DFT results

A Fe substitutional on Ti in δ-TiH2 (1/8 substitution) was studied in TPSS, where its DOS within ~0.4 eV of E_F equals 0.448 states/eV per atom, its spin polarization near the Fermi level equals -23.44 %, its net μ_spin per cell equals 1.739 μ_B and its largest local magnetic moment (spin contribution) equals 2.246 μ_B.
Within r2SCAN+rVV10, hexagonal K3Ba3AsP2 (P-62m) is found to have an enthalpy of formation of -0.9 eV per atom.
Within r2SCAN, MnRh2S4 (Fd-3m) is found to have an enthalpy of formation of -0.8 eV per atom.
GaP was studied in PET-OMAD-S (machine-learned potential), where its mean atomic volume equals 20 Å^3/atom. When it is measured, the volume is 20.24 Å³/atom (diffraction).
Within r2SCAN, hexagonal Yb3Si5 (P-62m) is found to have a calculated density of 6.93 g cm⁻³, a formation energy with respect to competing phases of 8 meV atom⁻¹, an E_coh per atom of 4.27 eV per atom and a density of states at the Fermi level of 0.86 per eV per atom.
Within r2SCAN, hexagonal Lu2NiAs2 (P63/mmc) is found to have a calculated density of 9.58 g cm⁻³, a formation energy with respect to competing phases of 36 meV atom⁻¹, an E_coh per atom of 5.13 eV per atom and a density of states at the Fermi level of 0.21 per eV per atom.
GdCu2Si2 (I4/mmm) was studied in r2SCAN+rVV10, where its net magnetization equals 0.0 μB per atom.
tetragonal ordered Na0.5Li0.5H (P4/mmm) was studied in PBEsol, where its mean atomic volume equals 11 Å^3/atom.
tetragonal LuTiSn (I4/mmm) (spin-restricted) was studied in r2SCAN, where its calculated density equals 8.21 g cm⁻³, its E_coh per atom equals 4.60 eV per atom and its density of states at the Fermi level equals 1.25 per eV per atom.
Within rSCAN, TaMnCoAl (F-43m) is found to have a calculated minimum vertical band gap of 0.505 eV.
Within PBEsol, rock-salt SrS (Fm-3m) (+1.2% biaxial strain in the (001) plane) is found to have a Poisson's ratio (Voigt–Reuss–Hill average) of 0.222, a longitudinal wave speed c_L in a polycrystal of 5.038 km/s, a polycrystalline shear wave velocity of 3.010 km/s and an elastic Debye temperature θ_D of 330.1 K.
BeMn4S5 (P3m1) was studied in r2SCAN, where its maximum magnetic moment on an individual atom equals 4.09 μ_B, its saturation magnetic polarisation J_s equals 0.00 T and its energy by which FM order is favored over the best competing order equals -203 meV per magnetic atom.